First-principles data

FO<sub>4</sub>RhS (space group P-1, triclinic), holes in the valence band
functional: r2SCAN with spin–orbit coupling
remark: The undoped crystal's own electrons and holes change the coefficient by 10 μV/K or more up to 10¹⁸ per cm³ at 900 K, and the second set's often at heavier doping and lower temperature too. Those values hang on the gap, and on giving electrons and holes the same relaxation time. r2SCAN usually makes a gap too narrow. HSE06 gives these bands a gap of 3.23 eV
S at carrier concentration 1e+18 cm⁻³ and T = 600 K: 818 uV/K
S at carrier concentration 1e+19 cm⁻³ and T = 600 K: 619 uV/K
S at carrier concentration 1e+20 cm⁻³ and T = 600 K: 421 uV/K
S at carrier concentration 1e+21 cm⁻³ and T = 600 K: 224 uV/K

C10H10Br2N6O2Zn (space group P21/m)
functional: r2SCAN+rVV10 shifted to the HSE06 gap
refractive index n<sub>b</sub> at 589 nm: 1.75
n (λ = 589 nm, E at 22° to a): 1.80
refractive index (589 nm, 38° from c): 2.04

BaMg<sub>3</sub>Sn<sub>2</sub> (space group C2/m, monoclinic)
functional: HSE06 with spin–orbit coupling
S<sub>undoped</sub>(300 K) with DOS scattering: 14 uV/K
S<sub>undoped</sub>(600 K) with DOS scattering: 23 uV/K
S<sub>undoped</sub>(900 K) with DOS scattering: 27 uV/K

CrCuS<sub>4</sub>Sn (space group Imma, orthorhombic)
functional: r2SCAN
rms displacement of Sn along the a axis at 298 K: 0.088 Å
b-axis RMS displacement of Sn at 298 K: 0.076 Å
√⟨u_c²⟩ of Sn at 298 K: 0.080 Å
rms displacement of S along the a axis at 298 K: 0.079 Å
b-axis RMS displacement of S at 298 K: 0.080 Å
√⟨u_c²⟩ of S at 298 K: 0.079 Å

Cd2MnNpO6 (space group R-3)
functional: r2SCAN+U
effective density of states in the valence band at 300 K: 7e+19 cm^-3
separation of the two highest valence bands in the VBM spin channel: 0.34 eV
separation of the valence-band edges of the two spin channels: 1.65 eV

B<sub>2</sub>CNi<sub>2</sub>Y (space group I4/mmm, tetragonal)
functional: r2SCAN
unscreened Drude plasma frequency ħω_p: 4.70 eV
lowest principal unscreened plasma frequency: 4.34 eV
lowest-energy plasmon: 15.92 eV
total solar absorptance of an opaque surface: 45 %
T<sub>vis</sub> of a 10 nm film: 25 %
hyperbolic bandwidth: 0.00 eV
observed: plasma energy 4.25 eV (reflectance and EELS)

AlAs
functional: the RPA on formation and cohesion (on r2SCAN's orbitals)
RPA formation energy: -0.66 eV per atom
observed: formation enthalpy -120 kJ/mol

Fm-3m Co2FeAl(110) on Pm-3m YB6(110)
functional: r2SCAN+rVV10
work of separation W<sub>sep</sub>: 3.26 J m⁻²
minimum interfacial distance: 2.00 Å
contact potential difference Φ(Co<sub>2</sub>FeAl) − Φ(YB<sub>6</sub>): -0.70 eV

alpha-GaO<sub>4</sub>P (space group P3<sub>1</sub>21, trigonal), Ga<sub>i</sub> center
functional: HSE06
trap level E<sub>t</sub> − E<sub>v</sub> (3+/+): 2.54 eV
trap depth E<sub>c</sub> − E<sub>t</sub> (3+/+): 4.14 eV

NbO (space group Pm-3m), -0.5% uniaxial strain along [111]
functional: PBEsol
lowest zone-center optical phonon frequency (negative if imaginary): 161.8 cm^-1

Ba2TiSnO6 (space group Fm-3m), electrons
functional: HSE06 with spin–orbit coupling
S at carrier concentration 1e+18 cm⁻³ and T = 900 K: -811 uV/K
S at carrier concentration 1e+19 cm⁻³ and T = 900 K: -614 uV/K
S at carrier concentration 1e+20 cm⁻³ and T = 900 K: -420 uV/K

SSc<sub>6</sub>Se<sub>3</sub>Si<sub>2</sub> (space group C2/m, monoclinic)
functional: r2SCAN
mean interband ε″ (800–2500 nm): 7.8

Hg<sub>3</sub>STe<sub>2</sub> (space group C2, monoclinic)
functional: MACE-MPA-0 (machine-learned potential)
modulus of rigidity (Hill average): 8.54 GPa
Young's modulus (Voigt–Reuss–Hill average): 21.69 GPa
Voigt-Reuss-Hill Poisson ratio ν<sub>VRH</sub>: 0.271
polycrystalline longitudinal sound velocity: 1.886 km s⁻¹
polycrystalline shear wave velocity: 1.058 km s⁻¹
elastic-constant Debye temperature T<sub>D</sub>: 110.1 K

GaVO4 (space group P2/c)
functional: r2SCAN
average volume per atom: 9.6 A^3/atom

Cu<sub>4</sub>Mg<sub>3</sub>PdZn (space group Fmm2, orthorhombic)
functional: PBEsol
average volume per atom: 14.1 A^3/atom

BaSrO2 (space group R-3m), interstitial Cl
functional: r2SCAN
remark: with one O atom pushed out of its site
partial atomic volume of a single added Cl atom: 33.6 Å3